When tetragonal ZrHfC₂ [P4/mmm, tetragonal] is calculated with GGA-PBEsol, the mean atomic volume is 12.5 A^3/atom. We ran GGA-PBE on tetragonal YLa [P4/nmm, tetragonal] and found that its mean atomic volume is 34.9 A^3/atom. We ran GGA-PBE on TiBr2 [Fm-3m] and found that its mean atomic volume is 24.7 A^3/atom. We ran r2SCAN+D4 on triclinic Sb₃O₅F₃ [P1, triclinic] and found that its mean atomic volume is 14.8 A^3/atom. When monoclinic GaClF₂ [C2/m, monoclinic] is calculated with r2SCAN+rVV10, the mean atomic volume is 16.0 A^3/atom. We ran MACE-MPA-0 (machine-learned potential) on hcp Zn [P63/mmc] (+3.6% uniaxial strain along [11-20]) and found that its mean atomic volume is 15.1 A^3/atom. When unstrained Zn (P63/mmc) is measured, the volume is 15.21 Å³/atom (diffraction). When ScAsSe [P4/nmm] is calculated with rev-vdW-DF2, the mean atomic volume is 19.4 A^3/atom. When orthorhombic AgNb₃ [Cmmm, orthorhombic] is calculated with GGA-PBEsol, the mean atomic volume is 17.2 A^3/atom. We ran MACE-MPA-0 (machine-learned potential) on trigonal GaIn₂N₃ [P3̄m1, trigonal] (+1% isotropic strain within the (0001) plane) and found that its mean atomic volume is 12.0 A^3/atom. We ran GGA-PBEsol on rock-salt tin(II) telluride and found that its mean atomic volume is 31.0 A^3/atom. In the lab, it shows a volume of 31.55 Å³/atom (diffraction). We ran r2SCAN+rVV10 on trigonal BeYBr [P3̄m1, trigonal] and found that its mean atomic volume is 23.1 A^3/atom. When TiNi2Pt [Fm-3m] is calculated with EAM (force field), the mean atomic volume is 13.2 A^3/atom. When tetragonal PTO [P4mm, tetragonal] (+3% isotropic strain within the (001) plane) is calculated with GGA-PBEsol, the mean atomic volume is 12.6 A^3/atom. In experiments on unstrained PbTiO3 (P4mm), the volume is 12.66 Å³/atom (90 K, diffraction). When tetragonal WTiTaC₃ [I4mm, tetragonal] is calculated with PET-OMAD-S (machine-learned potential), the mean atomic volume is 10.4 A^3/atom. We ran GGA-PBEsol on orthorhombic SnVS₄ [Cmmm, orthorhombic] and found that its mean atomic volume is 20.2 A^3/atom. When orthorhombic NO₂Br [Cmc2₁, orthorhombic] is calculated with r2SCAN+rVV10, the mean atomic volume is 20.1 A^3/atom.